First-principles data

1. Lu2O3 (space group R-3c): r2SCAN G-modulus 76 GPa, Young's modulus of elasticity 198 GPa [lab value: Lu2O3 (Ia-3): Young's modulus = 204 GPa (powder, sonic resonance); Lu2O3 (Mn2O3 type, Ia-3): shear modulus = 69.31 GPa (polycrystal, 293 K, 96% dense, resonance)]
2. rubidium sodium selenide RbNaSe (space group #194): r2SCAN+rVV10 E<sub>compound</sub> − E<sub>competing</sub> phases 57 meV atom⁻¹
3. Th₂IrCl₂ (space group P3̄m1, trigonal): r2SCAN+rVV10 total magnetic moment per atom 0.00 μB/atom
4. Ti2VC3 (space group I4/mmm): LDA formation energy per atom -0.80 eV/atom